delafossite AgInO2 (space group R-3m), +1.6% biaxial strain in the (11-20) plane by optB88-vdW => volume 15 Å³ per atom; vs measured: unstrained AgInO2 (R-3m): volume = 14.63 Å³/atom (diffraction)
cubic intermetallic Zr$_6$AgIn (space group Pm$\bar{3}$) by r²SCAN => field gradient Vzz (Zr) 10.9 ×10²¹ V/m², field gradient's asymmetry (Zr) 0.23, quadrupole coupling size (Zr) 46.5 MHz, highest NQR line (Zr) 13.8 MHz, field gradient Vzz (Ag) 0.00 ×10²¹ V/m², field gradient Vzz (In) 0.00 ×10²¹ V/m²
tetragonal C$_8$H$_{24}$MnN$_2$Se$_{10}$Sn$_4$ (space group I$\bar{4}$) by r2SCAN+rVV10 => bulk modulus 14 GPa
tetragonal intermetallic Ta$_2$WCu (space group P4/mmm) by r²SCAN => field gradient Vzz (Ta) 7.52 ×10²¹ V/m², field gradient's asymmetry (Ta) 0.00, quadrupole coupling size (Ta) 576 MHz, highest NQR line (Ta) 124 MHz, field gradient Vzz (W) 8.50 ×10²¹ V/m², field gradient's asymmetry (W) 0.00
SrY2RhO6 (space group P21/c) by r²SCAN => gap slope with pressure -4.9 meV/GPa, calculated gap slope with log volume 0.55 eV, calculated least direct gap slope with log volume 0.38 eV, log moment slope with log volume 0.17, hydrostatic bulk modulus 113 GPa
stannite-type Cu2HgSnTe4, biaxial ε_∥ = +2.25%, (001) plane by PBEsol => lowest optical phonon at the zone centre (negative if imaginary) 36.44 cm⁻¹
glassy Hf-Al-La-O (cation ratio Hf:Al:La = 62:27:11) by r2SCAN+rVV10 (remark: a learned potential made the glass) => density 7.69 g/cm³
La2MnSnSe5 (space group Cmc21) by r2SCAN+rVV10 => shear modulus 25.8 GPa, Young's modulus 67.4 GPa, Poisson ratio 0.31, density 6.02 g/cm³, hydrostatic bulk modulus 57.7 GPa, universal anisotropy index 0.57
monoclinic Ba$_5$B$_3$O$_9$F (space group Cm) by PBEsol => volume 17 Å³ per atom; vs measured: Ba5B3O9F (Pnma): volume = 16.12 Å³/atom (293 K, diffraction)
orthorhombic intermetallic Ag$_2$Au (space group Immm) by r²SCAN => states at the Fermi level 0.24 per eV per atom
Bi$_2$Ti$_4$O$_{11}$(100)/CaMg$_2$As$_2$(0001) by r2SCAN+rVV10 => work of separation 0.79 J/m², shortest distance across 1.90 Å, interface dipole 0.09 eV
triclinic TlRe$_3$Se$_4$Cl$_2$ (space group P$\bar{1}$), temperature: 600 K by r2SCAN+rVV10 => cubic forces at classical thermal displacements percent of harmonic 18, four phonon percent of heat carrying phonons scattering 28, tunnelling percent of conductivity 38
CsLiSnO3 (space group P21/m) by r²SCAN => energy above hull 48 meV/atom, cohesive energy 4.20 eV/atom, density 5.38 g/cm³, formation energy with spin-orbit coupling -1.855 eV/atom
ZrVFe3Co (space group R3m) by PBEsol (remark: doubtful) => formation energy -0.2 eV per atom
orthorhombic KGa(SeO$_3$)$_2$ (space group Pnma) by r²SCAN => shear modulus 30.3 GPa, Young's modulus 74.3 GPa, Poisson ratio 0.23, density 4.10 g/cm³, hydrostatic bulk modulus 38.7 GPa, universal anisotropy index 1.6
rhombohedral Ta$_5$BN$_2$ (space group R$\bar{3}$m), (0001) slab by r²SCAN => surface energy 2.3 J/m²
cubic intermetallic Ca$_3$Ag$_8$ (space group Im$\bar{3}$m), dilute limit of Al doping by r²SCAN (remark: it replaces Ag) => heat of solution at saturation -0.01 eV, change of volume -2.5 Å³ per solute atom
monoclinic rubidium lead vanadium oxide RbPbVO$_5$ (space group C2/c) by r²SCAN => energy above hull 41 meV/atom, cohesive energy 4.71 eV/atom, density 5.54 g/cm³, formation energy with spin-orbit coupling -1.877 eV/atom
tetragonal LaOI (space group P4/nmm), temperature: 600 K by r2SCAN+rVV10 => lattice thermal conductivity (a) 3.9 W/(m K), lattice thermal conductivity (b) 3.9 W/(m K), lattice thermal conductivity (c) 0.57 W/(m K)
CuAuTe2 (space group I-42d) by r2SCAN+rVV10 => absorption of a small sphere in water (400 to 700 nm) 47 μm²/μm³, absorption of a small sphere in water (700 to 1350 nm) 4.4 μm²/μm³
tetragonal intermetallic CaRhSn (space group P4/nmm) by MACE-MPA-0 (machine-learned potential) => lowest optical phonon at the zone centre (negative if imaginary) 73.47 cm⁻¹
orthorhombic Na$_3$VOS$_3$ (space group Cmc2$_1$) by r²SCAN => rms displacement along one axis at 0 K (Na) 0.076 Å, rms displacement along one axis at 0 K (V) 0.045 Å, rms displacement along one axis at 0 K (O) 0.064 Å, rms displacement along one axis at 0 K (S) 0.062 Å
monoclinic Cu$_2$InAlS$_2$Se$_2$ (space group C2) by PBEsol (remark: without LO-TO splitting) => highest zone-center phonon 405 cm⁻¹
rhombohedral cadmium lead telluride CdPbTe$_2$ (space group R3m) by BEEF-vdW => electron effective mass 0.20 electron masses